hexagonal LaScO3 (space group #187) / PBE0 / mean atomic volume: 18.5 Å3/atom [measured: LaScO3 (Pnma): volume 13.31 Å³/atom (diffraction)]
hexagonal EuPd2Al3 (space group #191) / DFT-r2SCAN / real relative permittivity (n² − k²) at 633 nm: -8.5 / imaginary relative permittivity (2nk) at 633 nm: 12
Sr2CdAs2 (space group Cmc21) / r²SCAN+rVV10 and r²SCAN / Froehlich coupling parameter of the electron polaron: 0.428 / electron polaron binding energy Ep: 10 meV / polaron effective mass m*p (electron): 0.14 mₑ / αh: 0.779 / binding energy of the hole polaron: 18 meV / m* (hole polaron): 0.39 mₑ
Sr3ScP3 (space group Pnma), at 600 K / r²SCAN+rVV10 / percentage ratio of third-order to harmonic forces under classical thermal sampling: 25 / percent of heat-carrying phonon scattering due to four-phonon processes: 12 / coherence contribution to lattice thermal conductivity in percent: 21
orthorhombic As2Te5 (space group #43) / DFT-HSE06 (remark: doubtful: it includes the strain energy of another functional's geometry) / formation energy from the elements: 0.07 eV per atom
villiaumite (NaF) / r²SCAN+rVV10 / highest phonon frequency as q → 0 including the nonanalytic term: 428 cm^-1 / LO phonon frequency at Γ: 428 cm^-1 [measured: zone-centre LO phonon 418 cm⁻¹ (cubic)]
monoclinic ordered Hf0.5Zr0.5S2 (space group #10), -2% [010] uniaxial strain / r²SCAN+rVV10 / E(ε) − E(0): 4.127 meV atom⁻¹ / applied uniaxial stress (σ > 0 for tension): -2.933 GPa
monoclinic Mg2CdZnTe4 (space group #8) / DFT-PBEsol / average electron effective mass: 0.13 mₑ
tetragonal WNi6Rh (space group #139) / DFT-r2SCAN (remark: metallic, and in good metals electrons carry most of the heat) / B/G: 2.37 / longitudinal acoustic velocity: 5.70 km s⁻¹ / transverse sound velocity: 2.96 km s⁻¹ / average sound speed v_avg: 3.31 km s⁻¹ / Debye temperature: 436 K / minimum phonon thermal conductivity: 1.3 W m-1 K-1
hexagonal Zr5Pb3P (space group #193) / DFT-r2SCAN / rigidity modulus: 66.7 GPa / E-modulus: 166 GPa / Poisson ratio: 0.25 / theoretical density: 9.32 g/cc / incompressibility K: 108 GPa / Ranganathan–Ostoja-Starzewski anisotropy index: 0.05
zinc-blende LiCl (110) surface, film thickness 3.8 Å / MACE-MPA-0 (machine-learned potential) / γ_surf: 0.19 J/m2
rhombohedral PbLa2SnO6 (space group #146) / DFT-PBEsol / formation energy from the elements: -2.42 eV per atom
monoclinic MnN2Se2 (space group #12) / r²SCAN+rVV10 / bulk modulus B0: 17 GPa
triclinic ordered ReSe0.5S1.5 (space group #2) / r²SCAN+rVV10 / me* at 23° from [01−1]: 0.48 mₑ / electron effective mass me* at 6° from a: 0.52 mₑ / electron effective mass at 20° from c*: 5.3 mₑ
triclinic C12H18Cl2N2O2 (space group #2) / r²SCAN+rVV10 / formation energy from the elements: -0.28 eV per atom
orthorhombic BaYAgSe3 (space group #63) / r²SCANh (remark: without LO-TO splitting) / top zone-centre optical mode: 194 cm^-1
monoclinic Li3Sc2HfS6 (space group #12) / DFT-r2SCAN / unscreened intraband plasma energy: 2.68 eV / smallest eigenvalue of the unscreened plasma frequency tensor: 1.77 eV / energy of the lowest plasmon mode: 1.20 eV / spectral width of the transmission window above the plasmon: 1.77 eV / solar absorptance of an opaque sample: 74 % / luminous transmittance of a 10 nm thick film: 90 %
monoclinic Hf2Zr4Nb2CN7 (space group #12), close dopant pair / r²SCAN+D3(BJ)-ATM / mean density of states in a window of roughly ±0.4 eV centred on EF: 0.346 states/eV per atom
monoclinic Zr2CuAs (space group #11) / DFT-r2SCAN (remark: metallic, and in good metals electrons carry most of the heat) / B/G: 1.75 / longitudinal acoustic velocity: 5.83 km s⁻¹ / transverse sound velocity: 3.32 km s⁻¹ / average sound speed v_avg: 3.69 km s⁻¹ / Debye temperature: 419 K / minimum phonon thermal conductivity: 1.0 W m-1 K-1
VNi7As2 (space group I4/mmm) / DFT-r2SCAN / formation energy from the elements: -0.19 eV per atom
LiHgAsO4 (space group Cmcm) / DFT-r2SCAN / calculated energy band gap: 1.67 eV
HfInSe2 (space group R3m), (11-20) surface, 7.2 Å film / DFT-HSE06 / work function Φ: 4.12 eV
monoclinic Co5Ir3 (space group #15) / DFT-r2SCAN / saturation magnetization: 1.29 T / electron spin polarisation at εF: -24 %
monoclinic IrCu2Zn2 (space group #15) / DFT-r2SCAN / intraband plasma frequency: 4.81 eV / root-mean-square Fermi velocity: 5.68 ×10⁵ m/s / interconnect figure of merit ρλ: 12.9 ×10⁻¹⁶ Ω m² / smallest intraband plasma frequency: 4.23 eV / Drude plasma energy (maximum over directions): 5.36 eV / ρλ along the most favorable axis: 11.2 ×10⁻¹⁶ Ω m²